DFT results

We ran DFT (r2SCAN) on cubic Cu2HfIn (Fm-3m) and found that its ρ is 10.91 g/cm^3, its ΔE vs. competing phases is -14 meV per atom, its crystal binding energy relative to isolated atoms is 4.35 eV per atom and its electronic DOS g(EF) is 0.30 per eV per atom.

We ran DFT (PBEsol) on a nanosheet of SbInSeTe2 and found that its calculated energy band gap is 0.48 eV.

We ran DFT (PBEsol) on tetragonal HfO2 (uniaxial [001] strain of -1%) and found that its ⟨ε∞⟩ is 5.154. In experiments on unstrained HfO2 (phase not stated), the electronic permittivity is 4 (from refractive index squared).

We ran DFT (r2SCAN) on tetragonal MgAu2 (I4/mmm) and found that its spectral width of the transparent region above the lowest plasmon frequency is 0.00 eV, its width of the hyperbolic energy window is 0.00 eV, its chroma C* is 16, its perceptual lightness L* is 93, its CIE a* is -5 and its b* component in CIE L*a*b* color space is 15.

We ran DFT (r2SCAN) on hexagonal close-packed Re (at p = 2.5 GPa) (remark: doubtful) and found that its mean Fermi velocity ⟨vF⟩ is 5.316 10⁵ m/s.

We ran PET-OMAD-S (machine-learned potential) on tetragonal MoAs (I41md) and found that its volume is 15.9 Å^3/atom.

We ran DFT (r2SCAN) on orthorhombic K2MgTi5O12 (Amm2) and found that its ΔEf is -3.14 eV per atom.

We ran DFT (PBE) on tetragonal Ta2Co (I4/mcm) and found that its density of states within about 0.2 eV of the Fermi energy is 0.868 states/eV per atom.

When a N_O center (next to 1 Si) in tetragonal HfNbSiGeO8 (I-4m2) (4.17% N doping) is calculated with LAK, the density of states within about 0.4 eV of the Fermi energy is 0.208 states/eV per atom.

When LaMg3 (Fm-3m) is calculated with DFT (r2SCAN), the density of states within about 0.2 eV of the Fermi energy is 0.457 states/eV per atom and the mean Fermi velocity ⟨vF⟩ is 6.073 10⁵ m/s.

When tetragonal NaBeF3 (I-4) is calculated with r2SCAN+rVV10, the magnetic moment per atom is 0.00 μB per atom.

We ran DFT (r2SCAN) on monoclinic CeMg8Zn (Cm) (remark: the magnetic order is undecided) and found that its maximum local magnetic moment is 0.79 μB, its μ0M is 0.00 T, its absolute value of the spin polarization at EF is 0.0 % and its energy of the lowest non-ferromagnetic order relative to the ferromagnetic state is -1 meV per magnetic atom.

We ran r2SCAN+U on MnO (P-43m) and found that its ΔEf is -1.50 eV per atom. When MnO (Fm-3m) is measured, the formation enthalpy is -1.996 eV/atom (powder, tabulated thermochemical value).

We ran DFT (r2SCAN) on rhombohedral MgCuO2 (R3m) and found that its volume is 11.5 Å^3/atom.

When cubic Ac3AlN (Pm-3m) is calculated with DFT (r2SCAN), the volume is 30.1 Å^3/atom.

We ran MACE-MPA-0 (machine-learned potential) on tetragonal TiCoCu2 (P4mm) and found that its isotropic shear modulus μ (Hill approximation) is 39.28 GPa, its isotropic Young's modulus in the Voigt–Reuss–Hill (VRH) scheme is 108.8 GPa, its C11 is 176.3 GPa, its C12 is 164.9 GPa, its C13 is 127.1 GPa and its C33 is 235.8 GPa.